formula & method & unit cell volume [Å³] \\
\hline
CdH12C4Br4N2F4 (Pbca, 108 atoms per cell, 100 K, diffraction) & experiment & 1366 \\
SrO (NaCl type, Fm-3m, 8 atoms per cell) & experiment & 137.5 \\
NaHCN2 (Pbcm, Z = 4, diffraction) & experiment & 237.2 \\
Zr5AlSn2 (I4/mcm, 32 atoms per cell) & experiment & 692.3 \\
BaYbCo4O7 (Pna21, Z = 4, diffraction) & experiment & 693.7 \\
LaHg (CsCl type, Pm-3m, Z = 1) & experiment & 57.69 \\
PdS (tetragonal, P42/m, 16 atoms per cell) & experiment & 274.9 \\
Co3S4 (Fd-3m, Z = 8, diffraction) & experiment & 830.8 \\